According to hybrid DFT (HSE06), francium potassium cobalt oxide (FrK₂CoO₂) [I4/mmm, #139] has a computed minimum direct band gap of 2.49 eV and a computed band-gap energy (incl. SOC) of 2.47 eV.
According to hybrid DFT (HSE06), C₇H₆ClFN₂S [P-1, #2] has a computed minimum direct band gap of 4.31 eV and a computed band-gap energy (incl. SOC) of 4.27 eV.
According to hybrid DFT (HSE06), C18H28N2Si2 [P-1] has a computed minimum direct band gap of 3.86 eV and a computed band-gap energy (incl. SOC) of 3.85 eV.
According to hybrid DFT (HSE06), gadolinium molybdate (Gd₂Mo₃O₁₂) [C2/c, #15] has a computed minimum direct band gap of 4.70 eV and a computed band-gap energy (incl. SOC) of 4.69 eV.
According to hybrid DFT (HSE06), Ca2LuSbO6 [R-3] has a computed minimum direct band gap of 5.85 eV.
At the hybrid DFT (HSE06) level, thallium manganese chloride (Tl₆MnCl₈) [Fm-3m, #225] shows a computed minimum direct band gap of 3.22 eV and a computed band-gap energy (incl. SOC) of 3.00 eV.
At the hybrid DFT (HSE06) level, zirconium palladium aluminum antimonide (Zr₂Pd₂AlSb) [I-42d, #122] shows a computed minimum direct band gap of 0.81 eV, a computed band-gap energy (incl. SOC) of 0.78 eV and a computed smallest same-k valence-to-conduction gap with SOC of 0.78 eV.
At the hybrid DFT (HSE06) level, GdO(NO3) [P-421m] shows a computed minimum direct band gap of 5.33 eV, a density of 4.43 g/cm³ and an energy above the convex hull of competing phases of 48 meV/atom.
According to hybrid DFT (HSE06), FrBrCl₂ [R-3m, #166] has a computed minimum direct band gap of 3.89 eV, a computed band-gap energy (incl. SOC) of 3.59 eV and a computed smallest same-k valence-to-conduction gap with SOC of 3.84 eV.
At the hybrid DFT (HSE06) level, Mg3Hg2Se5 [C2] shows a computed minimum direct band gap of 1.99 eV.
According to hybrid DFT (HSE06), sodalite-type Li₄Be₃(PO₄)₃Br has a computed minimum direct band gap of 7.51 eV, a computed band-gap energy (incl. SOC) of 7.37 eV and a computed smallest same-k valence-to-conduction gap with SOC of 7.37 eV.
Experimentally, SrBPO5 (trigonal, P3121) has a density of 3.77 g/cm³ (experimental density). At the hybrid DFT (HSE06) level, strontium borophosphate (SrBPO₅) [P3₁, #144] shows a computed minimum direct band gap of 7.52 eV, a density of 3.71 g/cm³ and an energy above the convex hull of competing phases of -23 meV/atom.
According to hybrid DFT (HSE06), magnesium vanadium oxide (MgVO₂) [R-3m, #166] has a computed minimum direct band gap of 3.53 eV.
At the hybrid DFT (HSE06) level, barium indium aluminum oxide (Ba₂InAlO₅) [Imma, #74] shows a computed minimum direct band gap of 3.25 eV and a computed band-gap energy (incl. SOC) of 3.25 eV.
At the hybrid DFT (HSE06) level, KCaNdCl6 [P-31c] (remark: 4f levels left out) shows a computed minimum direct band gap of 6.50 eV.
In the lab, Zn2GeO4 (R-3) shows a band gap of 4.68 eV. According to DFT (PBEsol), willemite-type zinc germanate has a computed minimum direct band gap of 2.06 eV.
According to DFT (r2SCAN), ordered Mg₀.₇₅Zn₀.₂₅S [P-43m, #215] has a computed minimum direct band gap of 3.58 eV.
At the hybrid DFT (HSE06) level, Ba₆Ga₁₂O₂₃(O₂) [C2, #5] shows a computed minimum direct band gap of 4.81 eV and a computed band-gap energy (incl. SOC) of 4.80 eV.
When Bi2O2(TeO3) (Aem2) is measured, the band gap is 3.21 eV. When Bi2O2(TeO3) (smirnite, Aem2) is measured, the density is 7.78 g/cm³ (specific gravity). At the hybrid DFT (HSE06) level, Bi2O2(TeO3) [Cmc21] shows a computed minimum direct band gap of 3.76 eV, a density of 7.76 g/cm³ and an energy above the convex hull of competing phases of 54 meV/atom.
According to r2SCAN+U, copper zinc tungsten oxide (CuZnW₂O₈) [P-1, #2] has a computed minimum direct band gap of 1.11 eV and a computed band-gap energy (incl. SOC) of 1.08 eV.
According to hybrid DFT (HSE06), sodium thallium radium oxide (NaTlRaO₃) [C2/c, #15] has a computed minimum direct band gap of 2.24 eV, a computed band-gap energy (incl. SOC) of 2.23 eV and a computed smallest same-k valence-to-conduction gap with SOC of 2.23 eV.
According to hybrid DFT (HSE06), yttrium tungsten molybdenum oxide (YW₂MoO₈) [P2/c, #13] has a computed minimum direct band gap of 1.55 eV.
According to r2SCAN+rVV10, K₃Te₂S [P-62m, #189] has a computed minimum direct band gap of 1.19 eV and a computed band-gap energy (incl. SOC) of 0.28 eV.
At the r2SCAN+rVV10 level, Bi₂OF₄ [C2/c, #15] shows a computed minimum direct band gap of 4.98 eV and a computed band-gap energy (incl. SOC) of 4.13 eV.